Computed values

Rh (space group Fm-3m); GGA-PBE; volume: 14 Å³ per atom [expt.: volume = 13.75 Å³/atom (diffraction)]
Mn2OsIr3Ga2 (space group P-4m2, no. 115); r²SCAN; volume: 14 Å³ per atom
FeAl2Te4 (space group I-4, no. 82); r²SCAN; volume: 31 Å³ per atom
ordered PbS0.5Se0.25Te0.25 (space group R3m, no. 160); GGA-PBE; volume: 30 Å³ per atom
VO2 (space group I4/m, no. 87); r²SCAN+U; volume: 11 Å³ per atom [expt.: VO2 (P21/c): volume = 9.79 Å³/atom (diffraction)]
Li2AuBi (space group F-43m, no. 216); r²SCAN; volume: 19 Å³ per atom [expt.: volume = 18.38 Å³/atom (diffraction)]
RbZnP3O9 (space group R3, no. 146); r²SCAN; volume: 15 Å³ per atom
LiSrBi (space group Pnma, no. 62); GGA-PBE; volume: 29 Å³ per atom